NiPt (Cmcm) by r2SCAN meta-GGA => density of states at the Fermi level with spin-orbit coupling 1.08 per eV per atom, SOC-corrected cohesive energy 4.88 eV atom⁻¹
Fe2VCSn (P4/mmm, No. 123) by LAK (remark: not the ground state) => DOS near E_F (about ±0.2 eV) 0.629 states/eV per atom, near-E_F spin polarization -70.56 %, largest single-site spin moment (m_max) 2.613 Bohr magnetons
CaMo2Ge2C (P4/mmm) by r2SCAN meta-GGA => Drude plasma frequency 3.60 eV, square root of the mean-square Fermi velocity 4.37 ×10⁵ m/s, ρλ 17.7 ×10⁻¹⁶ Ω m², plasma frequency along the direction where it is lowest 2.30 eV, highest plasma frequency ω_p in any direction 4.10 eV, figure of merit ρλ along the optimal transport axis 13.3 ×10⁻¹⁶ Ω m²
Mg2CoGe2 (C2/m) by r2SCAN meta-GGA => EFG tensor eigenvalue V_zz for Co -6.00 ×10²¹ V/m², asymmetry parameter of the electric field gradient at Co 0.21, magnitude of the Co quadrupole coupling constant 60.9 MHz, highest nuclear quadrupole resonance frequency of cobalt 13.0 MHz
rhombohedral Sr3P2O8 (01-12)/cubic InP (110) interface by r2SCAN+rVV10 with HSE06 band edges => valence band offset (film relative to the substrate) -2.68 eV, conduction band offset (film relative to the substrate) 3.47 eV
Mg2Sr11Si10 (C2/m, No. 12), (0 1 0) surface plane, terminated by Mg2Sr11Si10 over Mg2Sr11Si10 by r2SCAN meta-GGA => outward relaxation of surface Mg atoms relative to the slab center -0.09 Å
SnMgN2 (R3m, No. 160) by PET-OMat-S (machine-learned potential) (remark: without LO-TO splitting) => highest-frequency Γ mode without LO–TO splitting 637 1/cm
2H-CrCuO2, +0.75% (0001) biaxial strain by TM => theoretical band gap 1.42 eV; vs lab value: unstrained CrCuO2 (R-3m): band gap 3.2 eV
ZrHf3O8 (P-1, No. 2) by r2SCAN meta-GGA => net magnetization 0.00 μB per atom
CsPtNpO6 (Imma) by r2SCAN meta-GGA => cell volume per atom 16.4 Å³/atom
MgAgP2O7 (C2, No. 5) by r2SCAN meta-GGA => stiffness coefficient c44 74.1 GPa, stiffness coefficient c55 66.5 GPa, stiffness coefficient c66 41.8 GPa, stiffness coefficient c15 8.9 GPa, stiffness coefficient c25 32.3 GPa, stiffness coefficient c35 32.9 GPa
Co5Fe3 (Imm2, No. 44) by r2SCAN meta-GGA => saturation magnetic polarisation J_s 2.33 T, spin polarization at the Fermi level -58 %
α-TeO2 (P41212) by r2SCAN meta-GGA => lowest ω_opt(Γ) (< 0 if imaginary) 56.06 1/cm, mean clamped-ion dielectric constant 5.006, directionally averaged long-wavelength refractive index 2.237, signed birefringence (n_ε − n_ω) 0.142; vs lab value: electronic permittivity 5.38 (alpha, tetragonal paratellurite, single crystal, along c, 300 K, FT-IR reflectance), refractive index 2.27 (at 633 nm), size of the birefringence 0.16 (paratellurite, single crystal, at 589 nm)
InTa3N6 (Ibca) by r2SCAN meta-GGA => theoretical density 10.20 g cm⁻³, energy above the lowest-energy combination of other phases 117 meV atom⁻¹, atomization energy per atom 6.42 eV atom⁻¹
SrCaAuSb (F-43m) by r2SCAN+rVV10 shifted to the HSE06 gap => α_direct at λ = 589 nm 61 per μm, ideal solar cell efficiency for a 0.5 μm thick absorber with direct absorption only 24.0 %
AlGaIn2N4 (P-42m, No. 111) by HSE12s => theoretical band gap 2.03 eV